Simulation summary

DFT-LDA predicts that B1 BaTe (biaxial ε∥ = +2%, (110) plane) has a volume per atom of 41.6 Å³ per atom. As measured, unstrained BaTe (Fm-3m) has a volume of 42.62 Å³/atom (diffraction). DFT (PBE) gives GaAl2PN4 (I-42m) a calculated Eg of 0.00 eV. PET-OMat-S (machine-learned potential) predicts that LiBGeO₄ (I4̄) has a lowest ω_opt(Γ) (< 0 if imaginary) of 222.7 1/cm, a κl,avg (300 K) of 17.31 W m-1 K-1, a lattice thermal conductivity perpendicular to the c axis at room temperature of 17.03 W m-1 K-1, a phonon thermal conductivity along the c-axis at room temperature of 17.86 W m-1 K-1 and a mean κ_lat of the monoisotopic crystal at room temperature of 17.99 W m-1 K-1. PW91 predicts that Ga₂PSb (R3m) has a near-Fermi-level density of states (DOS, window half-width ≈ 0.4 eV) of 0.067 states/eV per atom. DFT (PBE) gives HfAl₃C₃ (P6₃/mmc) a net magnetic moment μ of 0.00 μB per atom. PBEsol+DMFT at 600 K with a fixed double counting, paramagnetic gives Mn2NiAl (Pmma) (double counting: fixed, kelvin: 600) a paramagnetic DMFT band gap of 0.0 eV, a maximum persistent local magnetic moment along one axis in the paramagnetic state (DMFT) of 3.2 μB and a largest equal-time local moment ⟨m_z²⟩^(1/2) from dynamical mean-field theory (DMFT) of 3.47 μB. r2SCAN meta-GGA predicts that Ti₃Bi (Cmcm) (NM calculation) has a volume per atom of 18.5 Å³ per atom. r2SCAN meta-GGA gives rutile (TiO₂) a shear modulus μ of 120 GPa and an elastic modulus of 307 GPa. Experiment gives it a shear modulus of 112.04 GPa (rutile, single crystal, 298 K, Hill average from single-crystal constants, ultrasonic pulse) and a Young's modulus of 283 GPa (rutile, ceramic). DFT (PBE) gives InAlF₄ (C2) a volume per atom of 23.3 Å³ per atom. r2SCAN meta-GGA predicts that PrMg₂PdZn₂ (Amm2) has a volume per atom of 19.9 Å³ per atom. DFT (PBE) predicts that HfNbB₂ (R3̄m) (cell parameters taken from HfNbC₂) has a near-Fermi-level density of states (DOS, window half-width ≈ 0.2 eV) of 0.344 states/eV per atom and a ⟨vF⟩ of 6.843 10⁵ m/s. HSE06@PBE gives Ca2SiO4 (P63mc) a calculated direct band gap of 4.897 eV. DFT (PBEsol) predicts that sphalerite (ZnS) (biaxial ε∥ = +3%, (001) plane) has a lowest ω_opt(Γ) (< 0 if imaginary) of 264.3 1/cm, a κl,avg (300 K) of 35.21 W m-1 K-1, a lattice thermal conductivity perpendicular to the c axis at room temperature of 36.35 W m-1 K-1, a phonon thermal conductivity along the c-axis at room temperature of 32.92 W m-1 K-1 and a mean κ_lat of the monoisotopic crystal at room temperature of 39.33 W m-1 K-1. When unstrained ZnS (F-43m) is measured, the thermal conductivity is 27 W/(m K) (300 K). When unstrained ZnS (zincblende, F-43m) is measured, the thermal conductivity is 0.26 W/(cm K) (300 K). HSE06@PBE predicts that brucite MgH₂O₂ (under 6 GPa) has a calculated Eg of 7.01 eV. r2SCAN+rVV10 predicts that a freestanding sheet of BN (P6̄m2) (3L) has a cleaving energy of 0.41 J m⁻². DFT (PBE) predicts that MnFeGa (P3̄m1) has a crystal density of 8.11 g cm⁻³, an energy above the lowest-energy combination of other phases of 38 meV/atom, a cohesive energy of 3.90 eV per atom and a N(EF) of 0.61 per eV per atom. r2SCAN meta-GGA gives Mg₂FeH₆ (Fm3̄m) a lattice constant a of 6.345 Å, a crystal density of 2.873 g cm⁻³ and a nearest-neighbor distance averaged over all atoms of 1.701 Å. Measurements on Mg2FeH6 (Fm-3m) find a = 6.446 Å (K2PtCl6 type) and a density of 2.76 g/cm³. VASP (PBEsol with hybrid band edges) gives a solid solution of 15 mol% GaP in InP, Mg-doped at a level of 10^19.2 cm⁻³, grown under hydrogen (10^−1.5 bar, 1000 °C, anion share 0.8) and thermally annealed at 375 °C a log₁₀ of the free-hole density nh in cm⁻³ of 18.48, a log₁₀ solid solubility (cm⁻³) of 18.54 and a dopant chemical potential relative to saturation of 0.162 eV. GLLB-SC predicts that rutile SnO₂ (P4₂/mnm) (under 1.5 GPa) has a harmonic mean of the directional hole effective masses of 1.797 m_e. DFT (PBEsol) gives Ba₂TiPbO₆ (Fm3̄m) an average ε∞ of 6.139. PET-OMat-S (machine-learned potential) predicts that GaAs (+2.4% [110] uniaxial strain, lateral dimensions fixed) has an energy relative to the unstrained structure of 4.749 meV/atom and a uniaxial stress (tension positive) of 2.607 GPa. DFT (PBE) predicts that rock-salt ZrC has a bulk modulus B0 of 225 GPa. In the lab, it shows a bulk modulus of 220 GPa (single crystal, 298 K). PET-MAD-S 1.6 (machine-learned potential) gives AgCu₂In (P3m1) a lowest ω_opt(Γ) (< 0 if imaginary) of 12.64 1/cm. r2SCAN meta-GGA gives Li₂BeZnSb₂ (I4̄2d) a bulk modulus B0 of 54 GPa.